| Crystal | Symmetry | System | Method | Remark | Result | measured |
|---|---|---|---|---|---|---|
| ZnHgTe<sub>2</sub> | P2<sub>1</sub>/m | - | r2SCAN+rVV10 | - | mean atomic volume 31.3 A^3/atom | - |
| HgRuBr<sub>6</sub> | C2/m | - | r2SCAN+rVV10 | - | size of the spin moment per ruthenium atom with spin-orbit interaction included 1.26 μB | - |
| delafossite AgAlO2 | R-3m | +0.8% biaxial strain in the (10-10) plane | r2SCAN | - | mean atomic volume 11.1 A^3/atom | unstrained AgAlO2 (P63/mmc): volume 11.09 Å³/atom (diffraction) |
| CuCoPtS<sub>4</sub> | Imma | temperature: 300 K | r2SCAN | - | 3rd-order/2nd-order force ratio in percent for thermal displacements with classical statistics 14; Γ<sub>4ph</sub> as a percentage of Γ<sub>total</sub> for heat-carrying phonons 7; coherence contribution to lattice thermal conductivity in percent 1 | - |
| As<sub>8</sub>Te<sub>9</sub> | R-3m | - | r2SCAN+rVV10 | - | theoretical electronic band gap 0.00 eV | - |
| Ti6O | P-31m | -1% uniaxial strain along [11-20] | HSE06 | - | theoretical electronic band gap 0.00 eV | - |
| Sc<sub>5</sub>S<sub>6</sub> | C2/m | (010) slab, film thickness 10.9 Å | r2SCAN | - | mean density of states in a window of roughly ±0.2 eV centred on E<sub>F</sub> 0.539 states/eV per atom | - |
| V<sub>5</sub>Ru<sub>6</sub>Zn | Cmmm | (010) slab, film thickness 6.3 Å | PET-MAD-S 1.6 (machine-learned potential) | - | surface formation energy 2.79 J m-2 | - |
| Pnma NiSi(001) on Ima2 Ca2Ga2O5(110) | - | - | r2SCAN+rVV10 | - | d<sub>min</sub> (film–substrate) 1.66 angstrom; interface dipole 1.15 eV | - |
| P213 RhSi(110) on F-43m InP(110) | - | - | r2SCAN+rVV10 | this method failed a lab check: work of separation | work of separation 1.41 J m-2 | - |
| Pb<sub>5</sub>SnSe<sub>6</sub> | P-3m1 | (11-20)-plane biaxial strain: +1% | HSE06 | - | unit-cell parameter a 4.366 angstrom; c-axis lattice parameter 21.51 angstrom; ρ<sub>calc</sub> 7.681 g/cm^3; average nearest-neighbor distance 3.069 angstrom; shortest Sn–neighbor distance in the first coordination shell 3.028 angstrom; longest Sn–neighbour distance in the first coordination sphere 3.056 angstrom | - |
| NbFeSb(110) deposited on SiO<sub>2</sub>(100) (P4<sub>1</sub>2<sub>1</sub>2) | - | - | r2SCAN+rVV10 with HSE06 band edges | - | valence band offset ΔE<sub>v</sub> (positive if lower in SiO<sub>2</sub>) 3.17 eV; conduction band offset ΔE<sub>c</sub> (positive if lower in SiO<sub>2</sub>) -3.13 eV | - |